DFT results

With LAK, we obtain for Li$_{2}$MnN$_{2}$ (space group P$\bar{3}$m1) a largest spin moment on one atom of 3.098 μB.
With rev-vdW-DF2, we obtain for an ultrathin sheet of VTe$_{2}$ (2L, θ = 180°, Te atop Te) a largest spin moment on one atom of 0.971 μB.
With LAK, we obtain for TiMnO$_{3}$-II a largest spin moment on one atom of 4.385 μB. When it is measured, the ordered moment is 3.9 μB (for Mn, at 2 K, by neutron diffraction).
With SCAN, we obtain for CoTiF$_{6}$ (space group Fm$\bar{3}$m) (under biaxial strain of -4.5% in the (001) plane) (remark: not the ground state) a largest spin moment on one atom of 2.748 μB.
Calculations on CoNb$_{2}$O$_{6}$ (space group P4$_{2}$/mnm) with PBE+U yield a largest spin moment on one atom of 2.638 μB.
With DFT-HSE06, we obtain for LuNiSb (space group F-43m) (on the lattice of ScNiSb) a largest spin moment on one atom of 0.000 μB.
With DFT-r2SCAN, we obtain for RbCoAlF$_{6}$ (space group Imma) a largest spin moment on one atom of 2.770 μB.
With DFT-PBEsol, we obtain for an ultrathin sheet of CoC$_{2}$N$_{2}$S$_{2}$ (in-plane uniaxial ε = +6%, ⊥ shortest lattice translation, other dimensions kept constant) a largest spin moment on one atom of 0.849 μB.
Calculations on spinel ZnCr$_{2}$S$_{4}$ (space group Fd$\bar{3}$m) with DFT-HSE06 yield a largest spin moment on one atom of 2.842 μB.
With DFT-HSE06, we obtain for Mo$_{2}$F$_{5}$ (space group C2/c) (cell parameters taken from Cr$_{2}$F$_{5}$) a largest spin moment on one atom of 2.092 μB.
Calculations on double perovskite Ba2MnMoO6 (space group Fm-3m) with DFT-r2SCAN yield a largest spin moment on one atom of 4.470 μB. Experimentally, it has an ordered moment of 3.87 μB (for Mn, 1.5 K, neutron powder diffraction).
Calculations on Li$_{3}$Mn$_{2}$FeO$_{6}$ (space group C2/m) with DFT-r2SCAN yield a largest spin moment on one atom of 4.050 μB.
With vdW-DF, we obtain for BaNiF$_{4}$ (space group Cmc2$_{1}$) (under uniaxial strain of -1.5% in the [100] direction) a largest spin moment on one atom of 1.706 μB. In experiments on unstrained BaNiF4 (Cmc21), the ordered moment is 1.96 μB (for Ni, 4.2 K, powder neutron diffraction).
Calculations on Co$_{22}$CdB$_{6}$ (space group Fm$\bar{3}$m) with DFT-PBE yield a largest spin moment on one atom of 1.960 μB.
Calculations on spinel CoCr$_{2}$O$_{4}$ (space group Fd$\bar{3}$m) with revTPSS yield a largest spin moment on one atom of 2.769 μB.
With DFT-r2SCAN, we obtain for FeOCl (space group Pmmn) (remark: not the ground state) a largest spin moment on one atom of 3.810 μB.
With DFT-PBE, we obtain for Co$_{2}$HfSiGe (space group Pbcm) a largest spin moment on one atom of 0.000 μB.
Calculations on the (100) surface of YCrO$_{3}$ (space group Pnma) (film 8.4 angstroms in thickness) with DFT-PBE (remark: not the ground state) yield a largest spin moment on one atom of 2.737 μB.
With LAK, we obtain for eskolaite (Cr$_{2}$O$_{3}$) (remark: not the ground state) a largest spin moment on one atom of 2.929 μB. Measurements on Cr2O3 (R-3c) find an ordered moment of 2.8 μB (corundum, for Cr, neutron diffraction).
With PBE+U, we obtain for Be2Gd2O5 (space group C2/c) a largest spin moment on one atom of 6.840 μB.
Calculations on CaMn$_{2}$Sb$_{2}$ (space group P$\bar{3}$m1) (at p = 2 GPa) with DFT-PBEsol yield a largest spin moment on one atom of 3.507 μB. Experiment gives CaMn2Sb2 (trigonal CaAl2Si2-type, P-3m1) at ambient pressure an ordered moment of 2.8 μB (for Mn, neutron diffraction).
Calculations on a Mo-for-Sb substitution (Mo$_\text{Sb}$) in Na$_{3}$SbSeS$_{3}$ (space group R3m) (1 in every 4 substituted) with DFT-r2SCAN (remark: doubtful) yield a largest spin moment on one atom of 0.588 μB.
Calculations on an ultrathin sheet of MnBi$_{2}$Te$_{4}$ (space group R$\bar{3}$m) (layer count 2) with rSCAN yield a largest spin moment on one atom of 4.332 μB.
Calculations on TiVO$_{4}$ (space group Pmn2$_{1}$) (sheared by +2.25% between the [001] and [100] axes) with DFT (LDA) yield a largest spin moment on one atom of 0.813 μB.